At the r2SCAN level, NaLiRh5CuAu4In20 (#8) shows an atomic volume of 21 Å^3/atom. According to PBEsol, Zn2LaInSi (I4mm) has an atomic volume of 20 Å^3/atom. At the r2SCAN level, the titanium vanadium carbide TiV2C3 (#12) shows an atomic volume of 9 Å^3/atom. According to HSE06, the Nb-Al compound NbAl6 (#12) has an atomic volume of 17 Å^3/atom. At the r2SCAN level, the Fe-Pt compound FePt2 (#12) shows an atomic volume of 15 Å^3/atom. At the r2SCAN level, WRu3 (Imm2) (-3% uniaxial strain along [001]) shows an atomic volume of 14 Å^3/atom. According to PBEsol, the tantalum vanadium carbide TaV2C2 (#166) has an atomic volume of 11 Å^3/atom. According to r2SCAN, the Mo-Fe-Ni compound MoFe2Ni9 (#123) has an atomic volume of 11 Å^3/atom. According to PET-MAD-S 1.6 (machine-learned potential), the beryllium magnesium cadmium selenide Be3MgCd2Se6 (#5) has an atomic volume of 22 Å^3/atom. According to PBEsol, the Hf-Zn compound Hf8Zn (#139) (at p = 1 GPa) has an atomic volume of 20 Å^3/atom. According to PBEsol, the Pd-Ag-Sn compound Pd2Ag2Sn3 (#38) has an atomic volume of 20 Å^3/atom. Experiment gives LaAlGe (I41md) a volume of 23.23 Å³/atom (diffraction). At the r2SCAN level, lanthanum aluminum germanide (LaAlGe) (#187) shows an atomic volume of 24 Å^3/atom.